[r2SCAN+rVV10] Cs2NpI2Br4 (I4/mmm): conduction-band density-of-states effective mass = 6.1 m_0, electron effective density of states (Nc) at 300 K = 3.8e+20 per cm³, ΔE to next CB (same spin) = 0.00 eV, energy of the opposite-spin conduction band minimum above the CBM = 0.70 eV, mh = 3.0 m_0, hole DOS effective mass = 4.2 m_0
[DFT (r2SCAN)] Bi3(TeO6)(BO3) (P63), at 300 K: lattice thermal conductivity along the a axis within a single 100 nm grain = 1.4 W m-1 K-1, lattice thermal conductivity along the b axis within a single 100 nm grain = 1.4 W m-1 K-1, phonon thermal conductivity in the c direction inside one 100 nm grain = 1.9 W m-1 K-1
[DFT (r2SCAN)] Y3Fe5O12 (Ia-3d): average volume per atom = 12 Å3/atom [experiment: volume 11.79 Å³/atom (diffraction)]
[r2SCAN+rVV10 with HSE06 band edges] ScAlN2 (010) (Pmc21) [wurtzite (10-10)]/MnF2 (100) (P42/mnm): valence band lineup (ScAlN2 measured from MnF2) = 0.72 eV, conduction band lineup (ScAlN2 measured from MnF2) = 0.11 eV
[DFT (r2SCAN)] ScNi2In2 (P-3m1): volume-normalized absorption cross section of a small nanosphere in water (400–700 nm) = 13 μm²/μm³, volume-normalized absorption cross section of a small nanosphere in water (700–1350 nm) = 6.1 μm²/μm³
[BEEF-vdW] CuZrI6 (C2), V_{I}^0 (next to 1 Zr), 32-atom cell: total magnetization of the cell = 2.995 μ_B, highest spin magnetic moment among all atomic sites = 0.287 μ_B
[DFT (r2SCAN)] Ce2NiB10 (Pbam): reflectivity (450 nm) = 41 %, reflectivity (550 nm) = 42 %, reflectivity (633 nm) = 45 %, reflectivity (650 nm) = 46 %
[WC] ErAuCu4 (F-43m): total magnetic moment per atom = 0.4 Bohr magnetons per atom
[r2SCAN+rVV10] Sr3AsP (P21/c): rms displacement u_rms of P along [100] at T = 298 K = 0.106 Å, u_rms(P) along b at 298 K = 0.100 Å, √⟨u_c²⟩ of P at 298 K = 0.105 Å
[DFT (r2SCAN)] Cu4CrSe4 (I-42m), at 300 K (remark: metallic, and in good metals electrons carry most of the heat; the lattice part leaves out scattering by electrons, so may be too high): lattice thermal conductivity κL = 2.8 W m-1 K-1, phonon thermal conductivity of the isotopically pure crystal = 2.8 W m-1 K-1, κ_lat (grain size 100 nm) = 1.5 W m-1 K-1, phononic thermal diffusivity = 1.4 mm²/s, volumetric heat capacity at constant volume = 2.03 MJ/(m³ K), heat-capacity-weighted phonon–phonon linewidth in per cent of frequency = 4.6
[r2SCAN+D4+SOC] InBi2Se4 (R-3m), two-dimensional (2D) nanosheet, 2 layers: cleaving energy = 0.3 J/m²
[r2SCAN+rVV10] chalcopyrite ZnGeAs2: elastic stiffness coefficient c33 = 112 GPa, elastic stiffness coefficient c44 = 57.7 GPa, elastic stiffness coefficient c66 = 56.6 GPa
[r2SCAN+rVV10] K4SrP2S8 (Ibam): electron band mass = 2.70 m_0
[AM05] CaOsO4 (I41/a) (remark: doubtful: it includes the strain energy of another functional's geometry): heat of formation = -1.6 eV/atom
[r2SCAN with HSE06 band edges] La on Cd2SeTe(110) (remark: this method failed a lab check: a barrier's change between two contacts on one III–V crystal; this method failed a lab check: a barrier's change between two nitrides or other such compounds on Si or Ge): n-type Schottky barrier height = -0.26 eV, p-type Schottky barrier height = 1.35 eV
[DFT (r2SCAN)] LaRhPN (P4/nmm): electric field gradient Vzz at P = 1.15 ×10²¹ V/m², EFG asymmetry (P) = 0.00, electric field gradient Vzz at N = 1.22 ×10²¹ V/m², EFG asymmetry (N) = 0.00, absolute value of the nuclear quadrupole coupling constant of nitrogen = 0.601 MHz, maximum nitrogen nuclear quadrupole resonance (NQR) frequency = 0.451 MHz
[DFT (r2SCAN)] HfZrMo (I4mm): CIELAB lightness L* = 75, CIELAB red-green coordinate a* = 0.00, CIELAB b* = -3, chroma in the CIE L*a*b* colour space = 3
[DFT (r2SCAN)] ZrNF (P21/c), at 600 K: v_median of heat carriers along the axis of smallest κ = 2.7 km/s, median phonon lifetime (heat-carrying modes, minimum-κ direction) = 2.7 ps
[DFT (r2SCAN)] D022 VPd3 (I4/mmm): phonon free energy Fph(50 K) = 28 meV per atom, phonon free energy Fph(100 K) = 24 meV per atom, phonon free energy Fph(298 K) = -27 meV per atom, phonon free energy Fph(600 K) = -166 meV per atom, phonon free energy Fph(1000 K) = -409 meV per atom
[DFT (r2SCAN)] V2P (Pnma): average volume per atom = 13 Å3/atom
[DFT (r2SCAN)] K3MoO3(PO4) (C2/m): bulk-to-shear modulus ratio = 1.94, longitudinal wave speed cL = 4.52 km/s, shear wave velocity = 2.50 km/s, Debye-averaged speed of sound = 2.79 km/s, Debye characteristic temperature = 334 K, κL,min = 0.86 W m-1 K-1
[r2SCAN + SOC] InSb2S4F (C2/m), conduction electrons: peak relaxation-time-normalized power factor at 300 K = 4.4 ×10¹⁰ W/(m K² s), peak relaxation-time-normalized power factor at 600 K = 11 ×10¹⁰ W/(m K² s), peak relaxation-time-normalized power factor at 900 K = 18 ×10¹⁰ W/(m K² s)
[r2SCAN+rVV10] CaLa2Se4 (I-42d): calculated bandgap energy = 2.1 eV
[DFT (r2SCAN)] In2IrO6 (Pnnm): shear modulus = 44.7 GPa, elastic modulus = 119 GPa, Poisson ratio = 0.33, ρ_calc = 7.21 g/cc, hydrostatic bulk modulus = 104 GPa, universal anisotropic index = 1.4